Compound; Space group; Case; Functional; Remark; Result; lab value
Ruddlesden-Popper K3Ni2F7; -; -; r2SCAN+U; -; total magnetic moment per atom 0.0 μB per atom; -
SrMgZnGa2; I-4m2, No. 119; P = 2 GPa; GGA-PBEsol; -; frequency of the lowest Γ-point optical mode (negative values denote imaginary frequencies) 95.15 cm-1; -
hcp aluminium; P63/mmc, No. 194; uniaxial strain ∥ [0001]: +1.6%, transverse dimensions constant; r²SCAN; -; frequency of the lowest Γ-point optical mode (negative values denote imaginary frequencies) 153.0 cm-1; -
Ho2MgSe4; Fd-3m, No. 227; 300 K; r2SCAN+rVV10; -; "50% thermal conductivity accumulation frequency at 100 nm grain size 44 cm-1; 90% thermal conductivity accumulation frequency at 100 nm grain size 117 cm-1"; -
LiNbO3-type lithium metatantalate; -; nitrogen interstitial; DD-RSH-CAM; -; "(0/−) acceptor level above the valence band 4.31 eV; (0/−) acceptor level below the conduction band 2.37 eV; (−/3−) transition level above the valence band 4.96 eV; (−/3−) transition level below the conduction band 1.72 eV"; -
Cu(BF4)2 (cupric fluoborate); C2/m, No. 12; (110) surface plane, F termination above F and B, from the bulk band edges; r2SCAN+rVV10; -; surface IP 8.9 eV; -
Y4Fe7Ge6; Im-3m, No. 229; -; r²SCAN; -; DOS at E_F 0.57 per eV per atom; -
Si (110) contacted by Al; -; -; r2SCAN with HSE06 band edges; -; "Schottky barrier to the conduction band 0.59 eV; Schottky barrier to the valence band 0.53 eV"; Al on Si: Schottky barrier for electrons 0.69 eV (single crystal, (111) face, n-type, I-V), Schottky barrier for holes 0.58 eV (thick diode, I-V)
2H-LiTaSe2; -; -; r2SCAN+rVV10; -; "calculated density 8.08 g/cm3; formation energy with respect to competing phases -14 meV per atom; atomisation energy per atom 5.00 eV/atom"; -
antiperovskite Fe3SnC; Pm-3m; (111) surface, ending in C over Fe3Sn and, on the other side, ending in Fe3Sn over C; r²SCAN; -; "γ_avg 1.65 J m⁻²; mean direction-averaged surface stress (tensile positive) 1.7 N/m"; -
SrMgAgAu; R3m, No. 160; -; r²SCAN; -; "real part of the dielectric constant at a wavelength of 633 nm -11; imaginary part of the dielectric function at 633 nm 8.8"; -
YNi4Au3O12; Im-3, No. 204; -; r2SCAN+U; -; density of states at the Fermi energy including spin-orbit interaction 0.18 per eV per atom; -
C7H20Cl3CoN4O5; Pc, No. 7; -; r2SCAN+rVV10 shifted to the HSE06 gap; -; "direct absorption edge (α = 1 μm⁻¹) 5.44 eV; calculated E_onset − E_g 0.96 eV; direct absorption edge (α = 10 μm⁻¹) 6.32 eV; 589 nm absorption coefficient due to k-conserving transitions 0.00 per μm; maximum theoretical PV efficiency for a 0.5-micrometer-thick absorber (direct absorption only) 0.0 %"; -
Fm-3m PbSe(110) on Pnma MoO3(100); -; -; r2SCAN+rVV10 with HSE06 band edges; -; band offset VBM(film) − VBM(substrate) 3.08 eV; -
ThMg2; Fd-3m; (110) surface, ending in Mg over ThMg and, on the other side, ending in ThMg over Mg; r²SCAN; -; "γ_avg 1.08 J m⁻²; mean direction-averaged surface stress (tensile positive) 0.6 N/m"; -
FeTeCl7; P1, No. 1; P = 2 GPa; r2SCAN0; -; calculated VBM–CBM gap 4.0 eV; -
NASICON-type rubidium zirconium phosphate; -; 300 K; r²SCAN; -; third-order force as a percentage of the second-order force for classical thermal displacements 13; -
Ca2MnHfO6; P21/c; -; r2SCAN+U; -; total magnetic moment per atom 0.0 μB per atom; -
Ca2V2O7 (calcium pyrovanadate); C2/m, No. 12; -; GGA-PBEsol; -; calculated E_g (direct) 3.321 eV; Ca2V2O7 (P-1): band gap 2.67 eV (powder, UV-visible absorption edge)
LiAgPtF6; P-31c, No. 163; -; r²SCAN; -; "electric field gradient V_zz at Li -0.013 ×10²¹ V/m²; asymmetry parameter of the electric field gradient at Li 0.00; absolute value of the nuclear quadrupole coupling constant of lithium 0.013 MHz; highest nuclear quadrupole resonance frequency of lithium 0.006 MHz; electric field gradient V_zz at Ag -3.25 ×10²¹ V/m²; asymmetry parameter of the electric field gradient at Ag 0.00"; -
Nb2Pt3; Immm, No. 71; -; r²SCAN; -; "average Nb Bader charge 1.34 e; average Pt Bader charge -0.89 e"; -
Li3PrBi2; P-3m1, No. 164; -; HSE; -; "intrinsic electrical conductivity divided by the relaxation time at 300 K 3.1 ×10¹⁸ per Ω m s; intrinsic electrical conductivity divided by the relaxation time at 600 K 6.3 ×10¹⁸ per Ω m s; intrinsic electrical conductivity divided by the relaxation time at 900 K 11 ×10¹⁸ per Ω m s"; -
CeNiGa2; Cmmm, No. 65; -; r²SCAN; -; "shortest Ni–Ga bond length 2.39 Å; shortest Ce–Ga bond length 3.18 Å"; -
ordered Ba0.5Sr0.5MoO3; Fm-3m, No. 225; -; r²SCAN; -; "calculated density 6.54 g/cm3; formation energy with respect to competing phases 5 meV per atom; atomisation energy per atom 5.85 eV/atom; DOS(E_F) 0.29 per eV per atom"; -
MgVO3; Cmcm; (101) surface, ending in MgVO3 over MgVO3; r2SCAN+U; -; "E − E_VBM of occupied surface states 0.14 eV; bulk CBM minus lowest unoccupied surface-state energy 0.47 eV; mean in-plane tensile surface stress 1.5 N/m"; -
Ni5Cu7; C2/m, No. 12; -; r²SCAN; -; "average Ni Bader charge -0.03 e; average Cu Bader charge 0.02 e"; -
Fe2MnGeN; I4/mcm; (100) surface, 5.1 Å film; GGA-PBEsol; not the ground state; "average nearest-neighbor distance 1.895 Å; z_max − z_min of the slab's atomic positions 4.109 Å; shortest interatomic distance d_min 1.754 Å"; -
Y4Ag3In2; C2/m, No. 12; -; r²SCAN; -; "Y 4d partial density of states at the Fermi level per eV per Y atom 1.04; Ag 4d partial density of states at the Fermi level per eV per Ag atom 0.044; In 5s partial density of states at the Fermi level per eV per In atom 0.030; In 5p partial density of states at the Fermi level per eV per In atom 0.21"; -
RbHgAuSe2; P2/c; -; r2SCAN+SOC; -; "spin splitting ΔE_VB 0.00 meV; α (VB spin splitting) 0.00 eV Å; conduction-band spin splitting 0.00 meV; linear spin-splitting coefficient of the conduction band 0.00 eV Å"; -
β-gallium oxide hydroxide; Pmn21, No. 31; -; HSE; -; calculated VBM–CBM gap 5.2 eV; GaO(OH) (Pnma): band gap 5.27 eV (film)
BaCa4Cd; P4/mmm, No. 123; under biaxial strain of +1.5% in the (001) plane; DFT-LDA; -; calculated VBM–CBM gap 0.0 eV; -
BaSm2CuO5; Pnma; -; r²SCAN; 4f levels left out; calculated minimum direct energy gap 1.59 eV; -